Simulation summary

## intermetallic MgNbIrZn (F-43m)
hybrid DFT (HSE06) results
theoretical VBM–CBM gap: 1.29 eV

## alpha′-gallium(III) sulfide (Cc)
evGW0 results
theoretical VBM–CBM gap: 3.55 eV
measured: band gap 3.2 eV

## Pb3Tb14Se24 (lead terbium selenide) (C2)
r²SCAN+rVV10 results
remark: 4f levels left out
theoretical VBM–CBM gap: 2.12 eV

## Sr2OSe (P4/nmm)
r²SCAN+rVV10 results
theoretical VBM–CBM gap: 2.82 eV

## Sr7MgHg8S16 (strontium magnesium mercury sulfide) (P-1)
HSEsol results
theoretical VBM–CBM gap: 3.09 eV

## Ba2YZrO6 (barium yttrium zirconium oxide) (C2/m), +1.2% equibiaxial strain in (001)
DFT (r2SCAN) results
theoretical VBM–CBM gap: 0.00 eV

## Ca2CdSnCl8 (calcium cadmium tin chloride) (P2/m)
hybrid DFT (HSE06) results
theoretical VBM–CBM gap: 4.23 eV

## Ti3InC (titanium indium carbide) (Cmmm)
r²SCAN+D3(BJ) results
theoretical VBM–CBM gap: 0.00 eV

## intermetallic Ag2GaAl6 (Immm)
DFT (r2SCAN) results
theoretical VBM–CBM gap: 0.00 eV

## intermetallic In7Ga4 (P-6m2)
DFT (r2SCAN) results
theoretical VBM–CBM gap: 0.00 eV

## MnPdRuO6 (manganese palladium ruthenium oxide) (C2/c)
hybrid DFT (HSE06) results
theoretical VBM–CBM gap: 1.53 eV

## O1-nickel dioxide (P-3m1), +4.5% [11-20]/[0001] shear strain
HSE06+D3 results
theoretical VBM–CBM gap: 2.64 eV

## CuMn5Se8 (copper manganese selenide) (F-43m)
hybrid DFT (HSE06) results
theoretical VBM–CBM gap: 0.00 eV

## Sb2Se (P-3m1)
hybrid DFT (HSE06) results
remark: without spin-orbit coupling
theoretical VBM–CBM gap: 0.00 eV

## vacancy-ordered double perovskite cesium tellurium iodide
DFT (PBEsol) results
theoretical VBM–CBM gap: 1.15 eV
measured: band gap 1.5 eV (powder, 300 K, UV-vis absorption)

## zircon-type yttrium arsenate
revPBE results
theoretical VBM–CBM gap: 3.82 eV

## C14H20O5 (P21)
hybrid DFT (HSE06) results
theoretical VBM–CBM gap: 5.43 eV

## yttrium diselenide (P21/c)
hybrid DFT (HSE06) results
theoretical VBM–CBM gap: 0.55 eV

## intermetallic LaMo5 (P4/mmm)
optB88-vdW results
theoretical VBM–CBM gap: 0.00 eV

## Y2W2O7 (yttrium tungsten oxide) (C2/m)
hybrid DFT (HSE06) results
theoretical VBM–CBM gap: 0.98 eV

## MoRuCoSi3 (Pmm2)
HSEsol results
theoretical VBM–CBM gap: 0.00 eV

## AgSe3I (Pmna)
hybrid DFT (HSE06) results
theoretical VBM–CBM gap: 2.21 eV

## 3R-CuYO2
DD-RSH-CAM+SOC results
theoretical VBM–CBM gap: 4.95 eV
measured: CuYO2 (phase not stated): optical gap 3.5 eV

## perovskite strontium plutonate
hybrid DFT (HSE06) results
theoretical VBM–CBM gap: 2.61 eV